Zn2SSe [I-42d, no. 122] (+1% biaxial strain parallel to (110), zero out-of-plane strain) was studied in PBEsol, where its strain energy equals 2.127 meV/atom and its mean in-plane stress (negative in compression) equals 1.612 GPa.
Within LAK, Rb2Zn3Se4O12 [P2_1/c, no. 14] is found to have a volume of 17.5 Å³/atom. In the lab, Rb2Zn3Se4O12 (P21/c) shows a volume of 17.32 Å³/atom (293 K, diffraction).
Zn3Co3(AsO4)4 [P21/c] was studied in r2SCAN+U, where its volume equals 12.3 Å³/atom.
Within r2SCAN, Y2PtCu3Ga4 [P-4m2] is found to have a total DOS at the Fermi energy calculated with SOC of 0.45 per eV per atom.
In4Sr [C2/m, no. 12] was studied in r2SCAN, where its theoretical density equals 6.38 g/cm3.
Within r2SCAN+rVV10, BiSnY4Se2 [P2/m, no. 10] is found to have a CIELAB lightness L* of 67, a CIELAB a* (+ red, − green) of -1, a color parameter b* of -2 and a C*ab of 2.
BeLiN2H5F4 [Pna2_1, no. 33] was studied in r2SCAN, where its largest longitudinal piezoelectric stress constant equals 0.36 C m⁻², its maximum longitudinal piezoelectric coefficient d33* equals 11.1 pC/N, its largest shear piezoelectric strain coefficient equals 14.2 pC/N, its largest longitudinal open-circuit electric field per unit uniaxial stress equals 185 mV m/N, its highest electromechanical coupling constant K² (thickness mode) equals 3.5 % and its k²_max (thickness-shear mode) equals 5.3 %.
Within PET-OMat-S (machine-learned potential), RhTl2F6 [Fm-3m, no. 225] (uniaxially strained by -3% along [110]) is found to have a strain energy of 0.605 meV/atom and a uniaxial tensile stress (negative in compression) of -0.356 GPa.
MgS(100) (Fm-3m) on GeTe(11-20) (R3m) was studied in r2SCAN+rVV10, where its interfacial work of separation equals 0.331 J/m^2, its shortest nearest-neighbour distance across the interface equals 3.21 Å and its dipole potential step across the interface equals -0.0519 eV.
RuBiK2O6 [Fm-3m, no. 225] was studied in MACE-MPA-0 (machine-learned potential), where its vL (polycrystal) equals 5.040 km s⁻¹, its transverse elastic wave velocity in the polycrystal equals 2.759 km s⁻¹ and its Debye temperature derived from elastic moduli equals 370.5 K.
Electrons in Sc11Nb3O24 [P1] was studied in r2SCAN+SOC (remark: The electrons are so heavy that they may hop rather than move in bands, which the calculation assumes), where its Seebeck coefficient at 900 K and a carrier concentration of 1e+18 cm⁻³ equals -780 μV/K, its Seebeck coefficient at 900 K and a carrier concentration of 1e+19 cm⁻³ equals -581 μV/K, its Seebeck coefficient at 900 K and a carrier concentration of 1e+20 cm⁻³ equals -382 μV/K and its Seebeck coefficient at 900 K and a carrier concentration of 1e+21 cm⁻³ equals -180 μV/K.
Au2Pd2Sr3Ge4 [Immm, no. 71] was studied in r2SCAN, where its Fermi-level DOS projected onto Sr 4d orbitals (per eV per Sr atom) equals 0.45, its Fermi-level DOS projected onto Pd 4d orbitals (per eV per Pd atom) equals 0.30, its Fermi-level DOS projected onto Au 5d orbitals (per eV per Au atom) equals 0.19, its Fermi-level DOS projected onto Ge 4s orbitals (per eV per Ge atom) equals 0.039 and its Fermi-level DOS projected onto Ge 4p orbitals (per eV per Ge atom) equals 0.73.
PuCaRa2O6 [C2/m, no. 12] was studied in r2SCAN, where its electron effective mass equals 50.00 m_e.
Ba vacancy in BaZn2Si2O7 [Cmcm] was studied in r2SCAN with HSE06 band edges (remark: further charges may be stable), where its number of unpaired spins in charge state -1 equals 1 and its number of unpaired spins in charge state -2 equals 0.00.
Within r2SCAN, Ba2ThGeO6 [Fm-3m] is found to have an E_f of -3.03 eV atom⁻¹.
Sc4Pt5Ag [P4/mmm] was studied in r2SCAN, where its elastic stiffness constant C11 equals 205 GPa, its elastic stiffness constant C12 equals 154 GPa, its elastic stiffness constant C13 equals 107 GPa, its elastic stiffness constant C33 equals 247 GPa, its elastic stiffness constant C44 equals 59.1 GPa and its elastic stiffness constant C66 equals 81.1 GPa.
Co2Ru5 [C2/m, no. 12] (120° spin spiral) was studied in PBEsol, where its magnetic moment equals 0.00 μB/atom.
The (110) surface plane of frankdicksonite (BaF2) (10.9 Å slab) was studied in HSE06, where its VBM depth below vacuum equals 7.76 eV.
Within r2SCAN+rVV10, C10H12CuN4O6 [P-1, no. 2] is found to have a per-atom electron population of the occupied N(2p) states of 3.7, a centroid of the occupied N 2p PDOS (E_VBM = 0) of -5.58 eV, a per-atom electron population of the occupied H(1s) states of 0.5 and a centroid of the occupied H 1s PDOS (E_VBM = 0) of -6.83 eV.
Within r2SCAN+D3(BJ), PdCaF6 [Fm-3m, no. 225] (ε_biax = +3% in the (111) plane) is found to have a calculated Eg (direct) of 2.548 eV.
AgKRbAs [P2_1/m, no. 11] was studied in optB86b-vdW, where its E_f equals -0.41 eV atom⁻¹.
Al2K2Si3S10 [Fdd2, no. 43] was studied in r2SCAN+rVV10, where its volume equals 24.9 Å³/atom.
AlScN2(010) surface [Pna2_1, no. 33] was studied in r2SCAN, where its γ_surf equals 1.90 J/m^2.
RhScBa3AsO4(001) surface [P4/nmm, no. 129] was studied in r2SCAN+rVV10, where its electron work function equals 1.48 eV.